Computed values

We ran PBEsol+DMFT on hexagonal iron monogermanide (FeGe) (P6/mmm) and found that its Sommerfeld coefficient γ is 53.14 mJ/(mol K²). When FeGe (P213) is measured, the Sommerfeld coefficient is 10.6 mJ/(mol K²) (at low temperatures, from the heat capacity, on single crystals). When amorphous In48Sn25Ga18Al9 oxide is calculated with r²SCAN+rVV10 (remark: a learned potential made the glass), the vibrational entropy at 300 K is 2.45 k_B per atom and the E_ZPE is 67.1 meV per atom. When Zr2Pt4Zn3 (C2/m) is calculated with DFT (r2SCAN), the distance to the convex hull is 53 meV per atom, the cohesive energy is 5.12 eV per atom, the Fermi-level density of states is 0.30 per eV per atom, the Sommerfeld constant without mass enhancement is 6.30 mJ/(mol K²), the crystal density is 13.4 g/cm³ and the heat of formation with spin-orbit effects included is -0.818 eV per atom. We ran DFT (r2SCAN) on Y2NiIrAl (Imm2) and found that its distance to the convex hull is 3 meV per atom, its cohesive energy is 5.49 eV per atom, its Fermi-level density of states is 0.74 per eV per atom, its Sommerfeld constant without mass enhancement is 8.65 mJ/(mol K²), its crystal density is 7.78 g/cm³ and its heat of formation with spin-orbit effects included is -0.760 eV per atom. When BaPt2Al5 (Immm) is calculated with DFT (r2SCAN), the distance to the convex hull is 0.0 meV per atom, the cohesive energy is 4.79 eV per atom, the Fermi-level density of states is 0.27 per eV per atom, the Sommerfeld constant without mass enhancement is 5.20 mJ/(mol K²), the crystal density is 6.88 g/cm³ and the heat of formation with spin-orbit effects included is -0.860 eV per atom. When Ti5VMn4 (P4/mmm) is calculated with DFT (r2SCAN), the distance to the convex hull is 48 meV per atom, the cohesive energy is 4.18 eV per atom, the Fermi-level density of states is 1.05 per eV per atom, the Sommerfeld constant without mass enhancement is 24.6 mJ/(mol K²) and the crystal density is 5.73 g/cm³. We ran PBEsol+DMFT on TiNiCo2 (P4/mmm) (in the TiRhCo2 lattice) and found that its Sommerfeld coefficient γ is 25.404 mJ/(mol K²). We ran r²SCAN+rVV10 on BeSiSb2 (I-42d) and found that its constant-volume heat capacity at 50 K is 25.6 J/(mol K), its constant-volume heat capacity at 100 K is 46.4 J/(mol K), its constant-volume heat capacity at 200 K is 72.8 J/(mol K), its constant-volume heat capacity at 298 K is 84.8 J/(mol K), its constant-volume heat capacity at 600 K is 95.6 J/(mol K) and its constant-volume heat capacity at 1000 K is 98.0 J/(mol K). We ran DFT (r2SCAN) on Ba2Pt4SnSb3 (P-4m2) and found that its distance to the convex hull is 11 meV per atom, its cohesive energy is 4.66 eV per atom, its Fermi-level density of states is 0.47 per eV per atom, its Sommerfeld constant without mass enhancement is 11.2 mJ/(mol K²), its crystal density is 10.54 g/cm³ and its heat of formation with spin-orbit effects included is -0.856 eV per atom. We ran r²SCAN+U+rVV10 on Cs2RbCr2Cl7 (I4/mmm) and found that its distance to the convex hull is 20 meV per atom, its Fermi-level density of states is 0.21 per eV per atom, its Sommerfeld constant without mass enhancement is 6.0 mJ/(mol K²) and its crystal density is 3.51 g/cm³. When Sr3Ru2Sn7 (Cmmm) is calculated with DFT (r2SCAN), the distance to the convex hull is 51 meV per atom, the cohesive energy is 3.83 eV per atom, the Fermi-level density of states is 0.60 per eV per atom, the Sommerfeld constant without mass enhancement is 16.9 mJ/(mol K²), the crystal density is 6.71 g/cm³ and the heat of formation with spin-orbit effects included is -0.431 eV per atom. When TaNiSi (F-43m) (-2% equibiaxial strain in (001)) is calculated with PBEsol+DMFT, the Sommerfeld coefficient γ is 5.148 mJ/(mol K²). We ran PBEsol+DMFT on Nb2SO3 (Pm) and found that its Sommerfeld coefficient γ is 7.134 mJ/(mol K²). We ran DFT (r2SCAN) on CaY5Ag4 (P4/mmm) and found that its distance to the convex hull is 41 meV per atom, its cohesive energy is 3.64 eV per atom, its Fermi-level density of states is 0.71 per eV per atom, its Sommerfeld constant without mass enhancement is 16.7 mJ/(mol K²) and its crystal density is 5.70 g/cm³. When Mg6PdIn3 (P21/m) is calculated with DFT (r2SCAN), the distance to the convex hull is 39 meV per atom, the cohesive energy is 2.39 eV per atom, the Fermi-level density of states is 0.36 per eV per atom, the Sommerfeld constant without mass enhancement is 8.4 mJ/(mol K²) and the crystal density is 4.70 g/cm³. We ran PBEsol+DMFT on Nb7W (I4/mmm) and found that its Sommerfeld coefficient γ is 25.304 mJ/(mol K²). We ran PBEsol+DMFT on a ZrTi2Fe3(110) slab (P4/mmm) (4.2 Å thick) and found that its Sommerfeld coefficient γ is 42.420 mJ/(mol K²). We ran r²SCAN, harmonic on CoRu3 (P63/mmc) and found that its edge wavenumber ratio ν_high/ν_low for the first gap in the r2SCAN lattice vibration spectrum (1 in the absence of a gap) is 1, its zero-point energy (r2SCAN) is 36.5 meV per atom and its r2SCAN vibrational entropy at 298 K is 112.4 J/(mol K). We ran DFT (r2SCAN) on LaZrAu2Ga2 (P-6m2) and found that its distance to the convex hull is 8 meV per atom, its cohesive energy is 4.48 eV per atom, its Fermi-level density of states is 0.60 per eV per atom, its Sommerfeld constant without mass enhancement is 8.46 mJ/(mol K²), its crystal density is 10.02 g/cm³ and its heat of formation with spin-orbit effects included is -0.814 eV per atom. When NiCu6Au5 (Cmmm) is calculated with DFT (r2SCAN), the distance to the convex hull is 22 meV per atom, the cohesive energy is 3.79 eV per atom, the Fermi-level density of states is 0.27 per eV per atom, the Sommerfeld constant without mass enhancement is 7.6 mJ/(mol K²), the crystal density is 14.14 g/cm³ and the heat of formation with spin-orbit effects included is -0.042 eV per atom. We ran PBEsol+DMFT on Lu2Ni2Al (Immm) and found that its Sommerfeld coefficient γ is 7.610 mJ/(mol K²). We ran DFT (r2SCAN) on Nb2V3P2 (C2/m) and found that its distance to the convex hull is 76 meV per atom, its cohesive energy is 5.61 eV per atom, its Fermi-level density of states is 0.77 per eV per atom, its Sommerfeld constant without mass enhancement is 12.60 mJ/(mol K²) and its crystal density is 6.74 g/cm³. We ran DFT (r2SCAN) on Co8SiB glass (remark: a learned potential made the glass; some cells are partly ordered) and found that its vibrational entropy at 300 K is 3.19 k_B per atom and its E_ZPE is 44.7 meV per atom. We ran PBEsol+DMFT on Lu3TiSn2N2 (P3m1) and found that its Sommerfeld coefficient γ is 9.280 mJ/(mol K²).